First-principles data

Calculations on smirnite (Bi<sub>2</sub>O<sub>5</sub>Te) with r²SCAN+rVV10 yield a lattice vibrational entropy at 50 K of 32.0 J/(mol K), a lattice vibrational entropy at 100 K of 83.2 J/(mol K), a lattice vibrational entropy at 200 K of 165.6 J/(mol K), a lattice vibrational entropy at 298 K of 227.2 J/(mol K), a lattice vibrational entropy at 600 K of 352.0 J/(mol K) and a lattice vibrational entropy at 1000 K of 450.4 J/(mol K).

Calculations on Cu<sub>3</sub>AlTi [R3m] (R3m ordered phase, 57% dissimilar pairs) with PBEsol+DMFT yield a Sommerfeld parameter γ of 11.060 mJ/(mol K²).

With r2SCAN meta-GGA, we obtain for Ga<sub>6</sub>HfSc [P4/mmm] a ΔE<sub>hull</sub> of 10 meV per atom, an E<sub>coh</sub> of 3.88 eV atom⁻¹, a N(E<sub>F</sub>) of 0.27 per eV per atom, a bare linear specific-heat coefficient γ<sub>b</sub> of 5.04 mJ/(mol K²), a density ρ of 7.92 g/cm^3 and a heat of formation with spin-orbit effects included of -0.451 eV atom⁻¹.

Calculations on Zn<sub>4</sub>FeZr [F-43m] with r2SCAN meta-GGA yield a ΔE<sub>hull</sub> of 114 meV per atom, an E<sub>coh</sub> of 2.83 eV atom⁻¹, a N(E<sub>F</sub>) of 0.38 per eV per atom, a bare linear specific-heat coefficient γ<sub>b</sub> of 5.40 mJ/(mol K²) and a density ρ of 7.68 g/cm^3.

With PBEsol+DMFT, we obtain for V<sub>5</sub>C<sub>4</sub>N [R-3m] (in the unit cell of Nb<sub>5</sub>C<sub>4</sub>N) a Sommerfeld parameter γ of 31.34 mJ/(mol K²).

Calculations on a Co<sub>3</sub>Ru<sub>2</sub>(100) slab [C2/m] (t<sub>film</sub> = 7.2 Å) with PBEsol+DMFT yield a Sommerfeld parameter γ of 58.65 mJ/(mol K²).

With r²SCAN+rVV10, we obtain for BaPtBi [P63/mmc] a ΔE<sub>hull</sub> of 22 meV per atom, an E<sub>coh</sub> of 4.48 eV atom⁻¹, a N(E<sub>F</sub>) of 0.83 per eV per atom, a bare linear specific-heat coefficient γ<sub>b</sub> of 5.88 mJ/(mol K²), a density ρ of 9.71 g/cm^3 and a heat of formation with spin-orbit effects included of -0.799 eV atom⁻¹.

Calculations on Sr4Zn3Sb8 [I-42m] with r²SCAN+rVV10 yield a ΔE<sub>hull</sub> of 43 meV per atom, an E<sub>coh</sub> of 3.02 eV atom⁻¹, a N(E<sub>F</sub>) of 0.56 per eV per atom, a bare linear specific-heat coefficient γ<sub>b</sub> of 19.7 mJ/(mol K²), a density ρ of 5.86 g/cm^3 and a heat of formation with spin-orbit effects included of -0.678 eV atom⁻¹.

Calculations on Rh<sub>3</sub>ScC [Pm-3m] with r2SCAN meta-GGA yield a ΔE<sub>hull</sub> of 75 meV per atom, an E<sub>coh</sub> of 6.14 eV atom⁻¹, a N(E<sub>F</sub>) of 0.09 per eV per atom, a bare linear specific-heat coefficient γ<sub>b</sub> of 1.05 mJ/(mol K²) and a density ρ of 9.01 g/cm^3.

Calculations on ZnHg<sub>3</sub>Cs<sub>2</sub>F<sub>12</sub> [R-3m] with r2SCAN meta-GGA yield a ΔE<sub>hull</sub> of 35 meV per atom, an E<sub>coh</sub> of 2.77 eV atom⁻¹, a N(E<sub>F</sub>) of 0.25 per eV per atom, a bare linear specific-heat coefficient γ<sub>b</sub> of 10.8 mJ/(mol K²), a density ρ of 5.62 g/cm^3 and a heat of formation with spin-orbit effects included of -1.954 eV atom⁻¹.

With r2SCAN meta-GGA, we obtain for Ca4PdGa [C2/c] a ΔE<sub>hull</sub> of 49 meV per atom, an E<sub>coh</sub> of 2.98 eV atom⁻¹, a N(E<sub>F</sub>) of 0.60 per eV per atom, a bare linear specific-heat coefficient γ<sub>b</sub> of 8.46 mJ/(mol K²) and a density ρ of 3.11 g/cm^3.

With r²SCAN+rVV10, we obtain for La<sub>3</sub>BaSe<sub>4</sub> [P6<sub>3</sub>/mmc] a ΔE<sub>hull</sub> of 25 meV per atom, an E<sub>coh</sub> of 5.49 eV atom⁻¹, a N(E<sub>F</sub>) of 0.54 per eV per atom, a bare linear specific-heat coefficient γ<sub>b</sub> of 10.16 mJ/(mol K²) and a density ρ of 6.08 g/cm^3.

With r2SCAN meta-GGA, we obtain for ZnPtRuHf [F-43m] a ΔE<sub>hull</sub> of 0.0 meV per atom, an E<sub>coh</sub> of 5.71 eV atom⁻¹, a N(E<sub>F</sub>) of 0.08 per eV per atom, a bare linear specific-heat coefficient γ<sub>b</sub> of 0.76 mJ/(mol K²), a density ρ of 14.47 g/cm^3 and a heat of formation with spin-orbit effects included of -0.753 eV atom⁻¹.

With r2SCAN meta-GGA, we obtain for WRuAl [Cmcm] a ΔE<sub>hull</sub> of 77 meV per atom, an E<sub>coh</sub> of 6.38 eV atom⁻¹, a N(E<sub>F</sub>) of 0.38 per eV per atom, a bare linear specific-heat coefficient γ<sub>b</sub> of 2.67 mJ/(mol K²), a density ρ of 12.07 g/cm^3 and a heat of formation with spin-orbit effects included of -0.423 eV atom⁻¹.

Calculations on a (100) film of V2Al3 (about 9 Å thick ({310} on the underlying cubic axes)) with PBEsol+DMFT yield a Sommerfeld parameter γ of 13.725 mJ/(mol K²).

With r2SCAN meta-GGA, we obtain for Au<sub>2</sub>SrBa<sub>4</sub> [Ima2] a ΔE<sub>hull</sub> of 58 meV per atom, an E<sub>coh</sub> of 2.84 eV atom⁻¹, a N(E<sub>F</sub>) of 0.80 per eV per atom, a bare linear specific-heat coefficient γ<sub>b</sub> of 13.23 mJ/(mol K²), a density ρ of 5.02 g/cm^3 and a heat of formation with spin-orbit effects included of -0.438 eV atom⁻¹.

With r2SCAN meta-GGA, we obtain for Pd<sub>2</sub>CoLa<sub>8</sub> [C2/m] a ΔE<sub>hull</sub> of 42 meV per atom, an E<sub>coh</sub> of 4.34 eV atom⁻¹, a N(E<sub>F</sub>) of 0.85 per eV per atom, a bare linear specific-heat coefficient γ<sub>b</sub> of 22.0 mJ/(mol K²) and a density ρ of 6.53 g/cm^3.

As measured, MnCuO2 (C2/m) has a highest zone-centre phonon of 679 cm⁻¹ (powder, Raman scattering at room temperature). With harmonic phonons in HSE06 (with PBEsol+U's Born charges), we obtain for monoclinic MnCuO<sub>2</sub> a lattice vibrational entropy at 298 K from HSE06 harmonic phonons of 84.4 J/(mol K), a heat capacity at 298 K in the harmonic approximation (HSE06) of 76.8 J/(mol K), a HSE06 ratio of the top to the bottom of the first phonon gap (1 if gapless) of 1, a HSE06 hybrid-functional frequency of the top Gamma-point mode excluding the LO shift of 711 cm⁻¹, a largest imaginary phonon frequency (HSE06, given as negative, 0 if none) of 0 cm⁻¹ and a wavenumber of the lowest-lying q = 0 optical phonon at the HSE06 level (negative for an unstable mode) of 123 cm⁻¹.

With r²SCAN+rVV10, we obtain for amorphous Nb67La33 oxide (remark: a learned potential made the glass) a lattice vibrational entropy at 300 K of 2.56 k_B per atom and a vibrational zero-point energy of 66.6 meV per atom.

With r2SCAN meta-GGA, we obtain for Zr<sub>2</sub>As<sub>3</sub>Se [P4mm] a ΔE<sub>hull</sub> of 37 meV per atom, an E<sub>coh</sub> of 4.83 eV atom⁻¹, a N(E<sub>F</sub>) of 0.20 per eV per atom, a bare linear specific-heat coefficient γ<sub>b</sub> of 2.88 mJ/(mol K²) and a density ρ of 6.90 g/cm^3.

With PBEsol+DMFT, we obtain for MnCo4Fe4 [I4/mmm] a Sommerfeld parameter γ of 71.892 mJ/(mol K²).

With r2SCAN meta-GGA, we obtain for ZnNiY [Pnma] a ΔE<sub>hull</sub> of 0.0 meV per atom, an E<sub>coh</sub> of 3.85 eV atom⁻¹, a N(E<sub>F</sub>) of 0.54 per eV per atom, a bare linear specific-heat coefficient γ<sub>b</sub> of 3.81 mJ/(mol K²) and a density ρ of 6.72 g/cm^3.

Calculations on MnZn<sub>4</sub>S<sub>5</sub> [P3m1] with r2SCAN meta-GGA yield a lattice vibrational entropy at 50 K of 32 J/(mol K), a lattice vibrational entropy at 100 K of 96 J/(mol K), a lattice vibrational entropy at 200 K of 212 J/(mol K), a lattice vibrational entropy at 298 K of 298 J/(mol K), a lattice vibrational entropy at 600 K of 463 J/(mol K) and a lattice vibrational entropy at 1000 K of 588 J/(mol K).

Calculations on LaCu2Ge3 [I4/mmm] with r2SCAN meta-GGA yield a ΔE<sub>hull</sub> of 70 meV per atom, an E<sub>coh</sub> of 4.32 eV atom⁻¹, a N(E<sub>F</sub>) of 0.29 per eV per atom, a bare linear specific-heat coefficient γ<sub>b</sub> of 4.14 mJ/(mol K²) and a density ρ of 7.27 g/cm^3.

Calculations on ZnCoFeTi [Pmmm] with r2SCAN meta-GGA yield a ΔE<sub>hull</sub> of 169 meV per atom, an E<sub>coh</sub> of 4.00 eV atom⁻¹, a N(E<sub>F</sub>) of 0.29 per eV per atom, a bare linear specific-heat coefficient γ<sub>b</sub> of 2.72 mJ/(mol K²) and a density ρ of 7.47 g/cm^3.

Calculations on CrMgN<sub>2</sub> [P6<sub>3</sub>/mmc] with r2SCAN meta-GGA yield a Cv (T = 50 K) of 1.2 J/(mol K), a Cv (T = 100 K) of 12.4 J/(mol K), a Cv (T = 200 K) of 44.0 J/(mol K), a Cv (T = 298 K) of 65.6 J/(mol K), a Cv (T = 600 K) of 88.8 J/(mol K) and a Cv (T = 1000 K) of 95.6 J/(mol K).

Calculations on ScTiIrGa [P4mm] with PBEsol+DMFT yield a Sommerfeld parameter γ of 10.264 mJ/(mol K²).

Calculations on AlNbTa<sub>2</sub> [P4/mmm] with r2SCAN meta-GGA yield a ΔE<sub>hull</sub> of 63 meV per atom, an E<sub>coh</sub> of 6.67 eV atom⁻¹, a N(E<sub>F</sub>) of 0.48 per eV per atom, a bare linear specific-heat coefficient γ<sub>b</sub> of 4.48 mJ/(mol K²), a density ρ of 11.52 g/cm^3 and a heat of formation with spin-orbit effects included of -0.192 eV atom⁻¹.

With r²SCAN, harmonic, at constant volume, we obtain for HfY<sub>2</sub>O<sub>5</sub> [Cmcm] a constant-volume heat capacity at 298 K (r2SCAN, harmonic approximation) of 157.6 J/(mol K).

With r2SCAN meta-GGA, we obtain for AuPtMg [Cmcm] a ΔE<sub>hull</sub> of 76 meV per atom, an E<sub>coh</sub> of 4.18 eV atom⁻¹, a N(E<sub>F</sub>) of 0.30 per eV per atom, a bare linear specific-heat coefficient γ<sub>b</sub> of 2.16 mJ/(mol K²), a density ρ of 14.01 g/cm^3 and a heat of formation with spin-orbit effects included of -0.563 eV atom⁻¹.

With PBEsol+DMFT, we obtain for Co<sub>3</sub>Ir [C2/m] a Sommerfeld parameter γ of 41.16 mJ/(mol K²).

Calculations on Ti3CTe3 [P21/m] with r²SCAN+rVV10 yield a ΔE<sub>hull</sub> of 84 meV per atom, an E<sub>coh</sub> of 5.11 eV atom⁻¹, a N(E<sub>F</sub>) of 0.37 per eV per atom, a bare linear specific-heat coefficient γ<sub>b</sub> of 6.16 mJ/(mol K²), a density ρ of 6.25 g/cm^3 and a heat of formation with spin-orbit effects included of -0.823 eV atom⁻¹.